1. titanium tin oxide TiSnO₄ (P4̄2₁m): r²SCAN+U V/N 11.3 Å^3/atom
2. FeCo₂Ni₉ intermetallic (P4/mmm), under 4 GPa: hybrid DFT (HSE06) V/N 11.0 Å^3/atom
3. Sc₅ZnIn₄ intermetallic (P4/mmm): DFT (r2SCAN) V/N 21.6 Å^3/atom
4. lanthanum gallium oxide LaGaO₃ (Imma): hybrid DFT (HSE06) V/N 11.8 Å^3/atom [lab value: LaGaO3 (Pnma): volume = 11.78 Å³/atom (diffraction)]
5. InGa₃Al₂P₄As₂ (Cm): GFN1-xTB (tight binding) V/N 22.8 Å^3/atom
6. TlSe-type In₀.₅Ga₀.₅Te: r²SCAN+rVV10 V/N 29.8 Å^3/atom
7. francium rubidium tantalum oxide FrRb₂TaO₄ (I4̄2m): HISS V/N 23.9 Å^3/atom
8. Ti₈N₈H (F4̄3m), spin-unpolarized: DFT (r2SCAN) V/N 9.1 Å^3/atom